LiCa2NF2 (Immm)
functional: r2SCAN meta-GGA
formation energy from the elements: -2.52 eV/atom

FO3SnTa (Cc, No. 9)
functional: r2SCAN meta-GGA
formation energy from the elements: -2.65 eV/atom

Br4Ni (P-3m1, No. 164)
functional: r2SCAN+rVV10
formation energy from the elements: -0.33 eV/atom

AsInO4 (P21/c, No. 14)
functional: r2SCAN+rVV10
formation energy from the elements: -1.58 eV/atom
expt.: AsInO4 (phase not stated): formation enthalpy = -233.8 kcal/mol, or -1.69 eV/atom (298 K)

HgTl2SiPo4 (I-42m)
functional: r2SCAN+rVV10
formation energy from the elements: -0.11 eV/atom

NaAu5 (P6/mmm)
functional: r2SCAN meta-GGA
formation energy from the elements: -0.21 eV/atom

C2Ca (Pa-3, No. 205)
functional: DFT (PBE)
formation energy from the elements: 0.07 eV/atom
expt.: C2Ca (C11, I4/mmm): formation enthalpy = -59.8 kJ/mol (298 K)

La4Sb3 (I-43d, No. 220)
functional: r2SCAN meta-GGA
formation energy from the elements: -1.33 eV/atom
expt.: formation enthalpy = -832.1 kJ/mol (300 K, direct-reaction isoperibol calorimetry)